Simulation summary

Within r2SCAN+U, the uranium plutonium oxide U4PuO10 (space group R-3m, No. 166) is found to have an electronic DOS at the Fermi energy of 0.18 per eV per atom.
the manganese platinum fluoride MnPtF6 (space group R-3, No. 148) (at 300 K) was studied in r2SCAN+U, where its κL,a equals 5.5 W/m-K, its b-axis lattice thermal conductivity equals 5.5 W/m-K and its LTC along the c-axis equals 8.2 W/m-K.
W on In's site next to a vacancy of In in bixbyite In2O3 (space group Ia-3) was studied in HSE06, where its binding energy Eb for W_In³⁺ + V_In³⁻ → (W_In–V_In)⁰ (> 0 is attractive) equals 3.89 eV.
TlGeF5 (space group C2/c) was studied in r2SCAN shifted to the HSE06 gap, where its refractive index at 589 nm normal to the bc plane equals 1.62, its refractive index nb at 589 nm equals 1.62 and its nc(589 nm) equals 1.65.
the calcium iridium germanide Ca3Ir4Ge4 (space group Immm, No. 71) was studied in r2SCAN, where its optical absorption per unit volume of a small spherical particle in water between 400 and 700 nm equals 19 μm²/μm³ and its optical absorption per unit volume of a small spherical particle in water between 700 and 1350 nm equals 5.8 μm²/μm³.
BaLaAg5Al5 intermetallic (space group Pmmm, No. 47) was studied in r2SCAN, where its Vzz at the Ba nucleus equals 5.77 ×10²¹ V/m², its EFG asymmetry (Ba) equals 0.59, its Ba NQCC (absolute value) equals 32.9 MHz, its highest Ba NQR frequency equals 17.4 MHz, its Vzz at the La nucleus equals -3.57 ×10²¹ V/m² and its EFG asymmetry (La) equals 0.69.
Within HISS, the yttrium cobalt silicide YCoSi (space group P4/nmm, No. 129) (remark: doubtful: it relaxed to a cell whose proportions differ from the given one's by over 8%) is found to have a computed band gap of 0.0 eV.
Within r2SCAN, FeNi5Rh4 intermetallic (space group C2/m, No. 12) is found to have an average Bader charge of Fe of 0.67 e, an average Bader charge of Ni of 0.11 e and an average Bader charge of Rh of -0.31 e.
SnS monolayer supported on Sc (0001) was studied in r2SCAN+rVV10 (remark: the sheet didn't stay whole), where its unrelaxed work of separation W_sep equals 4.958 J/m², its contact work function equals 3.718 eV and its change in vacuum level upon adsorption of the 2D material equals 0.424 eV.
the bismuth titanium oxide Bi2Ti4O11 (space group C2/m, No. 12) was studied in r2SCAN, where its cell volume per atom equals 12 Å³ per atom. Experimentally, it has a volume of 12.24 Å³/atom (diffraction).
Within HSE06, the lead germanide PbGe7 (space group I-42m, No. 121) is found to have a density of states within about 0.2 eV of the Fermi energy of 0.006 states/eV per atom.
C3H9AsN6O4 (space group P-1, No. 2) was studied in r2SCAN+rVV10, where its cell volume per atom equals 9 Å³ per atom.
Cu2MnSnSeS3 (space group Cm, No. 8) was studied in r2SCAN, where its Sn 5p orbital occupancy per atom equals 2.0, its Se 4p orbital occupancy per atom equals 4.8, its centre of gravity of the occupied Se 4p states with respect to the top of the valence band equals -3.55 eV, its S 3p orbital occupancy per atom equals 4.8 and its centre of gravity of the occupied S 3p states with respect to the top of the valence band equals -4.13 eV.
Electrons in ZnIn2Se4 (space group I-4) was studied in HSE06 + SOC, where its 300 K Seebeck coefficient when doped to 1e+18 carriers per cubic centimeter equals -258 μV/K, its 300 K Seebeck coefficient when doped to 1e+19 carriers per cubic centimeter equals -97 μV/K and its 300 K Seebeck coefficient when doped to 1e+20 carriers per cubic centimeter equals -26 μV/K.
Within r2SCAN, the yttrium nickel boride YNi2B2 (space group C2/c, No. 15) is found to have an optical absorption per unit volume of a small spherical particle in water between 400 and 700 nm of 20 μm²/μm³ and an optical absorption per unit volume of a small spherical particle in water between 700 and 1350 nm of 6.1 μm²/μm³.
Within r2SCAN, Nb2WRh9 intermetallic (space group P4/mmm, No. 123) is found to have an average Bader charge of Nb of 1.50 e, an average Bader charge of W of 1.13 e and an average Bader charge of Rh of -0.46 e.
Within r2SCAN + SOC, C13H9IN2O6 (space group P-1) is found to have a valence-band spin splitting Δv of 0.00 meV, a spin-splitting parameter α of the valence band of 0.00 eV Å, a spin-orbit-induced spin splitting in the conduction band of 0.00 meV and a k-linear conduction-band spin-splitting coefficient of 0.00 eV Å.
Within r2SCAN, NaLaP4O12 (space group P21/c, No. 14) is found to have a mh at 2° to the (001) plane normal of 5.4 m_0 and a hole effective mass along [010] of 11 m_0.
Within r2SCAN, the cerium zinc silicide CeZnSi (space group P-6m2, No. 187) is found to have a bare plasma frequency ωpl of 2.35 eV, a √⟨v_F²⟩ of 2.26 ×10⁵ m/s, a resistivity–mean free path product (ρλ) of 23.6 ×10⁻¹⁶ Ω m², a lowest plasma frequency ωp of 2.31 eV, a maximum plasma frequency of 2.37 eV and a ρ × λ (best axis) of 23.2 ×10⁻¹⁶ Ω m².
Within HSE06, the scandium sulfide Sc5S2 (space group C2/c, No. 15) is found to have a density of states within about 0.4 eV of the Fermi energy of 0.624 states/eV per atom.
Mobile electrons in indium aluminum selenide InAlSe2 (space group C2/c, No. 15) was studied in HSE06 + SOC, where its maximum power factor divided by relaxation time at 600 K with a Seebeck coefficient magnitude of at least 100 μV/K equals 8.3 ×10¹⁰ W/(m K² s) and its maximum power factor divided by relaxation time at 900 K with a Seebeck coefficient magnitude of at least 100 μV/K equals 18 ×10¹⁰ W/(m K² s).
Within r2SCAN, NbAg3Zn2 intermetallic (space group P4/mmm, No. 123) (on the lattice of NbPd3Zn2) is found to have an average nearest-neighbor distance ⟨dNN⟩ of 2.663 Å and an average Ag-site bond length (12 nearest neighbors) of 2.758 Å.
Within HSE06, a statistically disordered mixed crystal of Ca0.875Sr0.125V3O7 (space group Pnma, No. 62) is found to have a computed band gap of 3.9 eV.
the cadmium magnesium telluride Cd3MgTe4 (space group P-4m2, No. 115) was studied in PBEsol, where its D_calc equals 5.322 g/cm^3, its average nearest-neighbor distance ⟨dNN⟩ equals 2.802 Å, its unit cell dimension a equals 4.588 Å, its cell length c equals 12.92 Å and its average Mg-site bond length (4 nearest neighbors) equals 2.786 Å.
Within rev-vdW-DF2, Y2Pt3PdGa2 (space group P3m1) (remark: doubtful: it includes the strain energy of another functional's geometry) is found to have a formation enthalpy of -1.0 eV/atom.
the strontium gallium arsenide SrGaAs (space group Pnma, No. 62) was studied in r2SCAN + SOC (remark: The undoped crystal's own electrons and holes change the coefficient by 10 μV/K or more up to 10²⁰ per cm³ at 300 K, up to 10²⁰ at 600 K and up to 10²⁰ at 900 K, and the second set's often at heavier doping and lower temperature too. Those values hang on the overlap, and on giving electrons and holes the same relaxation time. r2SCAN can close a real gap. HSE06 gives these bands no gap), where its undoped electrical conductivity over relaxation time along the c axis at 300 K equals 10 ×10¹⁸ per Ω m s, its undoped electrical conductivity over relaxation time along the c axis at 600 K equals 14 ×10¹⁸ per Ω m s and its undoped electrical conductivity over relaxation time along the c axis at 900 K equals 19 ×10¹⁸ per Ω m s.
LaAu6Al (space group P4/mmm) was studied in r2SCAN, where its average Bader charge of La equals 1.74 e, its average Bader charge of Au equals -0.64 e and its average Bader charge of Al equals 2.08 e.
The (001) face of calcium platinum aluminum phosphide Ca2Pt7AlP3 (space group I-4m2, No. 119) (Ca termination above Pt and, on the other side, P termination above 2 Pt) was studied in r2SCAN, where its surface energy averaged over both terminations equals 1.30 J/m² and its azimuthally averaged mean surface stress (tensile > 0) equals 1.6 N/m.
The H_i defect in PtSiSb (space group Pbca, No. 61) (in the growth that favours it most) was studied in r2SCAN with HSE06 band edges, where its formation energy with the Fermi level at midgap equals 1.65 eV.
the copper indium aluminum telluride Cu2InAlTe4 (space group I-4, No. 82) (at 300 K) was studied in r2SCAN+rVV10, where its lattice thermal conductivity κL equals 8.3 W/m-K, its κL (isotopically pure) equals 8.4 W/m-K, its lattice thermal conductivity at a grain size of 100 nm equals 3.5 W/m-K, its lattice component of thermal diffusivity equals 6.0 mm²/s, its constant-volume heat capacity equals 1.39 MJ/(m³ K) and its anharmonic phonon linewidth as a percentage of phonon frequency (weighted by heat capacity) equals 1.2.
Within r2SCAN, Al2BiSbTe4 (space group P2/m, No. 10) (at 1 GPa) is found to have a cell volume per atom of 28 Å³ per atom.
Within r2SCAN+rVV10, the KC3H3O3 bilayer (remark: this method failed a lab check: normal stiffness) is found to have a kn of 30.6 GPa/nm.